Simulation summary

Q: What does r2SCAN give for ZrNi₁₂In₃ [P4/mmm, No. 123]?
A: The ΔE_hull is 58 meV atom⁻¹, the cohesive energy per atom is 4.44 eV atom⁻¹, the density of states at the Fermi level is 0.70 per eV per atom, the bare Sommerfeld coefficient is 26.2 mJ/(mol K²) and the volumetric mass density is 9.33 g/cc.

Q: What does r2SCAN give for LaPd2ZnAl [I-4m2]?
A: The ΔE_hull is 48 meV atom⁻¹, the cohesive energy per atom is 4.20 eV atom⁻¹, the density of states at the Fermi level is 0.51 per eV per atom, the bare Sommerfeld coefficient is 6.00 mJ/(mol K²) and the volumetric mass density is 7.51 g/cc.

Task: estimate the r2SCAN result for Ta₂PtAl₃ [R3̄m, No. 166].
Answer: ΔE_hull 25 meV atom⁻¹, cohesive energy per atom 6.07 eV atom⁻¹, density of states at the Fermi level 0.39 per eV per atom, bare Sommerfeld coefficient 5.58 mJ/(mol K²), volumetric mass density 11.43 g/cc and formation energy with SOC -0.671 eV atom⁻¹

Q: What does r2SCAN give for Ti6ZnGa [Pm-3]?
A: The ΔE_hull is 6 meV atom⁻¹, the cohesive energy per atom is 4.29 eV atom⁻¹, the density of states at the Fermi level is 0.51 per eV per atom, the bare Sommerfeld coefficient is 9.68 mJ/(mol K²) and the volumetric mass density is 5.47 g/cc.

Q: What does r2SCAN give for CaRh₂Zn₄ [P4₂/mnm, No. 136]?
A: The ΔE_hull is 89 meV atom⁻¹, the cohesive energy per atom is 3.09 eV atom⁻¹, the density of states at the Fermi level is 0.38 per eV per atom, the bare Sommerfeld coefficient is 6.23 mJ/(mol K²) and the volumetric mass density is 7.32 g/cc.

Q: What does r²SCAN+rVV10 give for RbAmS₂ [R3̄m, No. 166]?
A: The ΔE_hull is 0.0 meV atom⁻¹, the cohesive energy per atom is 4.28 eV atom⁻¹, the density of states at the Fermi level is 0.58 per eV per atom, the bare Sommerfeld coefficient is 5.44 mJ/(mol K²), the volumetric mass density is 5.77 g/cc and the formation energy with SOC is -1.918 eV atom⁻¹.

Task: estimate the r2SCAN result for SrAlSn [P6₃/mmc, No. 194].
Answer: ΔE_hull 1 meV atom⁻¹, cohesive energy per atom 3.41 eV atom⁻¹, density of states at the Fermi level 0.16 per eV per atom, bare Sommerfeld coefficient 1.14 mJ/(mol K²), volumetric mass density 4.48 g/cc and formation energy with SOC -0.530 eV atom⁻¹

Q: What does r2SCAN give for Nb₂Mn₃Pt [R3̄m, No. 166]?
A: The ΔE_hull is 63 meV atom⁻¹, the cohesive energy per atom is 4.97 eV atom⁻¹, the density of states at the Fermi level is 0.92 per eV per atom, the bare Sommerfeld coefficient is 12.96 mJ/(mol K²), the volumetric mass density is 9.86 g/cc and the formation energy with SOC is -0.275 eV atom⁻¹.

Q: What does r2SCAN give for Au₄BiSb [Amm2, No. 38]?
A: The ΔE_hull is 92 meV atom⁻¹, the cohesive energy per atom is 3.01 eV atom⁻¹, the density of states at the Fermi level is 0.36 per eV per atom, the bare Sommerfeld coefficient is 5.04 mJ/(mol K²), the volumetric mass density is 13.42 g/cc and the formation energy with SOC is 0.114 eV atom⁻¹.

Task: estimate the r2SCAN result for Y₄PdSe₂S [P2/m, No. 10].
Answer: ΔE_hull 33 meV atom⁻¹, cohesive energy per atom 5.36 eV atom⁻¹, density of states at the Fermi level 0.49 per eV per atom, bare Sommerfeld coefficient 9.20 mJ/(mol K²) and volumetric mass density 5.75 g/cc

Task: estimate the r2SCAN result for Sc2HfRh9 [P4/mmm].
Answer: ΔE_hull 0.0 meV atom⁻¹, cohesive energy per atom 5.97 eV atom⁻¹, density of states at the Fermi level 0.92 per eV per atom, bare Sommerfeld coefficient 26.0 mJ/(mol K²), volumetric mass density 11.12 g/cc and formation energy with SOC -0.686 eV atom⁻¹

Q: What does r2SCAN give for Sr2In3Ge [Cm]?
A: The ΔE_hull is 76 meV atom⁻¹, the cohesive energy per atom is 2.98 eV atom⁻¹, the density of states at the Fermi level is 0.37 per eV per atom, the bare Sommerfeld coefficient is 5.16 mJ/(mol K²) and the volumetric mass density is 5.74 g/cc.

Task: estimate the r2SCAN result for MgAg₅Sb [P4/mmm, No. 123].
Answer: ΔE_hull 146 meV atom⁻¹, cohesive energy per atom 2.63 eV atom⁻¹, density of states at the Fermi level 0.38 per eV per atom, bare Sommerfeld coefficient 6.37 mJ/(mol K²), volumetric mass density 8.18 g/cc and formation energy with SOC 0.023 eV atom⁻¹

Q: What does r2SCAN give for HfCu₄Zn₄ [I4/mmm, No. 139]?
A: The ΔE_hull is 93 meV atom⁻¹, the cohesive energy per atom is 3.17 eV atom⁻¹, the density of states at the Fermi level is 0.31 per eV per atom, the bare Sommerfeld coefficient is 6.57 mJ/(mol K²), the volumetric mass density is 9.32 g/cc and the formation energy with SOC is -0.078 eV atom⁻¹.

Q: What does r2SCAN give for SrCaMg2Si2 [P-3m1]?
A: The ΔE_hull is 73 meV atom⁻¹, the cohesive energy per atom is 3.19 eV atom⁻¹, the density of states at the Fermi level is 0.09 per eV per atom, the bare Sommerfeld coefficient is 1.26 mJ/(mol K²) and the volumetric mass density is 2.63 g/cc.

Q: What does r2SCAN give for La8Co2N [C2/m]?
A: The ΔE_hull is 78 meV atom⁻¹, the cohesive energy per atom is 4.40 eV atom⁻¹, the density of states at the Fermi level is 0.87 per eV per atom, the bare Sommerfeld coefficient is 22.4 mJ/(mol K²) and the volumetric mass density is 6.35 g/cc.

Q: What does r2SCAN give for Th₃Co₃Sb₄ [I4̄3d, No. 220]?
A: The ΔE_hull is 67 meV atom⁻¹, the cohesive energy per atom is 4.93 eV atom⁻¹, the density of states at the Fermi level is 0.85 per eV per atom, the bare Sommerfeld coefficient is 20.0 mJ/(mol K²), the volumetric mass density is 10.09 g/cc and the formation energy with SOC is -0.713 eV atom⁻¹.

Q: What does r2SCAN give for Y₂Pd₃CuSi₄ [P4̄m2, No. 115]?
A: The ΔE_hull is 61 meV atom⁻¹, the cohesive energy per atom is 5.14 eV atom⁻¹, the density of states at the Fermi level is 0.32 per eV per atom, the bare Sommerfeld coefficient is 7.5 mJ/(mol K²) and the volumetric mass density is 6.65 g/cc.

Q: What does r2SCAN give for HfVSi [P4/nmm, No. 129]?
A: The ΔE_hull is 0.0 meV atom⁻¹, the cohesive energy per atom is 6.02 eV atom⁻¹, the density of states at the Fermi level is 0.39 per eV per atom, the bare Sommerfeld coefficient is 2.76 mJ/(mol K²), the volumetric mass density is 9.00 g/cc and the formation energy with SOC is -0.785 eV atom⁻¹.

Task: estimate the r2SCAN result for Ca₈Zn₂In [Imm2, No. 44].
Answer: ΔE_hull 31 meV atom⁻¹, cohesive energy per atom 2.20 eV atom⁻¹, density of states at the Fermi level 0.63 per eV per atom, bare Sommerfeld coefficient 16.3 mJ/(mol K²) and volumetric mass density 2.64 g/cc

Task: estimate the r2SCAN result for SrRh2GaSi [P4/nmm].
Answer: ΔE_hull 13 meV atom⁻¹, cohesive energy per atom 4.90 eV atom⁻¹, density of states at the Fermi level 0.39 per eV per atom, bare Sommerfeld coefficient 4.55 mJ/(mol K²) and volumetric mass density 7.20 g/cc

Q: What does r2SCAN give for NiAl [Pmmn, No. 59]?
A: The ΔE_hull is 69 meV atom⁻¹, the cohesive energy per atom is 4.73 eV atom⁻¹, the density of states at the Fermi level is 0.45 per eV per atom, the bare Sommerfeld coefficient is 2.14 mJ/(mol K²) and the volumetric mass density is 5.99 g/cc.
As measured, NiAl (B2, Pm-3m) has a density of 5.9 g/cm³ (approximate).

Q: What does r2SCAN give for Ba₅SrZn₆ [Cmmm, No. 65]?
A: The ΔE_hull is 37 meV atom⁻¹, the cohesive energy per atom is 1.89 eV atom⁻¹, the density of states at the Fermi level is 0.68 per eV per atom, the bare Sommerfeld coefficient is 19.2 mJ/(mol K²) and the volumetric mass density is 4.87 g/cc.

Q: What does r²SCAN+rVV10 give for CaSb₂ [P2₁/m, No. 11]?
A: The ΔE_hull is 0.0 meV atom⁻¹, the cohesive energy per atom is 3.33 eV atom⁻¹, the density of states at the Fermi level is 0.20 per eV per atom, the bare Sommerfeld coefficient is 1.41 mJ/(mol K²), the volumetric mass density is 5.47 g/cc and the formation energy with SOC is -0.733 eV atom⁻¹.
In experiments on it, the Sommerfeld coefficient is 1.779 mJ/(mol K²) (from 0.55 to 4 K, by heat capacity, on a single crystal).